Calculated properties

Task: estimate the DFT-r2SCAN result for orthorhombic NbInMg2N4 [Pmn21].
Answer: second-order elastic constant C44 60.5 GPa, second-order elastic constant C55 65.0 GPa and second-order elastic constant C66 59.6 GPa

Task: estimate the DFT-r2SCAN result for tetragonal SnMnBiO6(100) surface [P42nm] (O-terminated, with 2 O, BiMnSn, 2 O, O, O, 2 O, BiMnSn and 2 O beneath).
Answer: isotropic surface stress f (tensile positive) 0.6 N/m

Task: estimate the DFT-r2SCAN result for MoO3 [P63] (at 600 K).
Answer: cubic anharmonic force as a percentage of the harmonic force at classical thermal displacements 20, four-phonon percentage of the total scattering rate of heat-carrying phonons 11 and percentage contribution of tunneling to thermal conductivity 12

Task: estimate the DFT-r2SCAN result for orthorhombic PdScY [Pnma].
Answer: per-atom electron population of the occupied Y(4d) states 2.1, barycentre of the filled part of the Y 4d band referenced to the Fermi energy -1.61 eV, per-atom electron population of the occupied Sc(3d) states 1.8, barycentre of the filled part of the Sc 3d band referenced to the Fermi energy -1.47 eV, per-atom electron population of the occupied Pd(4d) states 9.2 and barycentre of the filled part of the Pd 4d band referenced to the Fermi energy -3.58 eV

Task: estimate the r2SCAN+D3(BJ)-ATM result for monoclinic Cu2Pd [C2/m].
Answer: density of states within about 0.2 eV of the Fermi energy 0.309 states/eV per atom

Q: What does DFT-r2SCAN give for orthorhombic Cu3Ni [Pmmm]?
A: The second-order elastic constant C44 is 108 GPa, the second-order elastic constant C55 is 37.8 GPa and the second-order elastic constant C66 is 108 GPa.

Task: estimate the DFT-r2SCAN result for cubic Mg23Nd6C [Fm-3m].
Answer: bare Drude plasma energy 1.92 eV, lowest plasmon energy 11.19 eV, plasmonic quality factor −ε_1/ε_2 at 633 nm 0.43, solar-weighted absorptance of an optically thick sample 32 %, visible light transmission (VLT) through a 10 nm film 20 % and average interband dielectric loss factor ε″ over the 800–2500 nm band 59

Task: estimate the DFT-PBEsol result for TiZr2Zn3 [P4/mmm].
Answer: ΔH_f -0.27 eV per atom

Q: What does B3LYP give for trigonal Ba3S2Se [P-3m1]?
A: The theoretical E_g (direct) is 3.591 eV.

Task: estimate the r2SCAN+rVV10 result for Bi2Se3(0001) on SnSe2(0001).
Answer: work of separation 0.22 J/m^2, shortest interfacial contact distance 3.42 angstrom and interfacial dipole energy -0.01 eV

Task: estimate the r2SCAN+D4 result for orthorhombic GeS.
Answer: bulk modulus K 28 GPa
In the lab, it shows a bulk modulus of 40.7 GPa (alpha-SnS type).

Q: What does r2SCAN shifted to the HSE06 gap give for triclinic Rb4PoO4 [P-1]?
A: The index of refraction at 589 nm for light polarized 43° from the c-axis is 1.84, the refractive index at 589 nm for light polarized at 34° to a is 1.91 and the n(589 nm) at 25° from the b axis is 1.96.

Q: What does r2SCAN+rVV10 give for amorphous Zr35Ta28Nb27Ge10 oxide (remark: a learned potential made the glass)?
A: The isochoric specific heat capacity from harmonic phonons at 500 K is 0.476 kJ/(kg K) and the isochoric specific heat capacity from harmonic phonons at 600 K is 0.493 kJ/(kg K).

Task: estimate the r2SCAN+rVV10 result for tetragonal SnHgCs2Te4 [P4/nbm].
Answer: theoretical minimum vertical gap between the valence and conduction bands 0.90 eV

Task: estimate the DFT-r2SCAN result for ErTl3 [Pm-3m].
Answer: perceptual lightness L* 89, CIELAB a* 1, CIE 1976 b* coordinate 6 and CIELAB chroma C* 6

Q: What does r2SCAN+rVV10 give for tetragonal CuCsPS4 [I4/mcm]?
A: The per-atom electron population of the occupied Cs(5p) states is 6.0, the VBM-referenced center of mass of the occupied Cs 5p partial DOS is -8.07 eV, the per-atom electron population of the occupied Cu(3d) states is 9.5, the VBM-referenced center of mass of the occupied Cu 3d partial DOS is -2.82 eV, the per-atom electron population of the occupied P(3p) states is 2.8 and the per-atom electron population of the occupied S(3p) states is 4.7.

Task: estimate the DFT-r2SCAN result for monoclinic IrCo2La8 [C2/m].
Answer: magnetic moment 0.00 Bohr magnetons per atom

Q: What does r2SCAN+rVV10 give for orthorhombic BiInY2 [Cmcm]?
A: The unscreened plasma frequency is 2.28 eV, the Fermi velocity v_F (rms) is 3.45 ×10⁵ m/s, the ρ_0λ product is 36.8 ×10⁻¹⁶ Ω m², the smallest principal plasma frequency is 1.47 eV, the maximum plasma frequency is 2.77 eV and the product of resistivity and electron mean free path along the most favourable axis is 28.2 ×10⁻¹⁶ Ω m².

Task: estimate the DFT-r2SCAN result for monoclinic Sc6Sb2As3Te [C2/m].
Answer: second-order elastic constant C44 73.2 GPa, second-order elastic constant C55 45.2 GPa, second-order elastic constant C66 42.9 GPa, second-order elastic constant C15 13.7 GPa, second-order elastic constant C25 -8.9 GPa and second-order elastic constant C35 -6.8 GPa

Q: What does CHGNet 0.3.0 (machine-learned potential) give for wurtzite InP (-0.8% (11-20) biaxial strain)?
A: The energy relative to the unstrained structure is 0.377 meV per atom and the mean biaxial stress (tension positive) is -0.203 GPa.

Q: What does DFT-r2SCAN give for rhombohedral Pt3MnCa2 [R-3m]?
A: The per-atom electron population of the occupied Mn(3d) states is 5.5, the barycentre of the filled part of the Mn 3d band referenced to the Fermi energy is -3.11 eV, the per-atom electron population of the occupied Pt(5d) states is 9.2 and the barycentre of the filled part of the Pt 5d band referenced to the Fermi energy is -3.31 eV.

Q: What does r2SCAN with spin–orbit coupling give for holes in half-Heusler ZrFeTe (remark: The undoped crystal's own electrons and holes change the coefficient by 10 μV/K or more up to 10¹⁸ per cm³ at 900 K, and the second set's often at heavier doping and lower temperature too. Those values hang on the gap, and on giving electrons and holes the same relaxation time. r2SCAN usually makes a gap too narrow. HSE06 gives these bands a gap of 1.77 eV)?
A: The Seebeck coefficient α for a doping density of 1e+18/cm³ at 300 K is 676 uV/K, the Seebeck coefficient α for a doping density of 1e+19/cm³ at 300 K is 478 uV/K, the Seebeck coefficient α for a doping density of 1e+20/cm³ at 300 K is 283 uV/K and the Seebeck coefficient α for a doping density of 1e+21/cm³ at 300 K is 113 uV/K.

Q: What does r2SCAN with HSE06 band edges give for O on N's site in Mg2GeSiN4 [Pmn21] (site 2a at 0 0.64 0.65)?
A: The number of unpaired spins in charge state +1 is 0.00, the number of unpaired spins in charge state 0 is 1 and the number of unpaired spins in charge state -1 is 0.00.

Task: estimate the revPBE result for hcp Ho [P63/mmc].
Answer: elastic stiffness constant C33 82.7 GPa, elastic stiffness constant C44 26.8 GPa and elastic stiffness constant C66 27.5 GPa
Experimentally, Ho (P63/mmc) has a C33 of 80.15 GPa (α, hcp, single crystal, 300 K, adiabatic) and a C44 of 25.9 GPa (295 K, measured values compiled by Hearmon).

Q: What does r2SCAN+U+rVV10 shifted to the HSE06 gap give for Co2InBr8 [C2/m]?
A: The refractive index for 589 nm light polarised parallel to the b-axis is 1.39, the index of refraction at 589 nm for light polarized 39° from the c-axis is 1.84 and the refractive index at 589 nm for light polarized at 36° to a is 2.08.

Task: estimate the DFT-r2SCAN result for hexagonal ZnAuHf4N2 [P-6m2].
Answer: density of states within about 0.2 eV of the Fermi energy 0.395 states/eV per atom

Q: What does HSE06+D3 give for BeGeAs2 [I-42d]?
A: The ΔH_f is -0.22 eV per atom.

Q: What does DFT-PBEsol give for tetragonal SnIrBaGe(100) surface [P4/nmm] (slab thickness = 8.4 Å) (remark: doubtful)?
A: The density of states within about 0.2 eV of the Fermi energy is 0.410 states/eV per atom.

Q: What does r2SCAN+rVV10 give for rhombohedral Pb2AsAt [R-3m]?
A: The perceptual lightness L* is 80, the CIELAB a* is 1, the CIE 1976 b* coordinate is -6 and the CIELAB chroma C* is 6.

Task: estimate the DFT-HSE06 result for trigonal VAlNaF6 [P-31c].
Answer: theoretical minimum vertical gap between the valence and conduction bands 4.34 eV

Task: estimate the DFT-r2SCAN result for tetragonal ZnCdS2 [P-4m2].
Answer: static dielectric constant κ 9.0

Task: estimate the DFT-r2SCAN result for tetragonal CuW4Ta5 [P4/mmm].
Answer: density of states within about 0.2 eV of the Fermi energy 0.800 states/eV per atom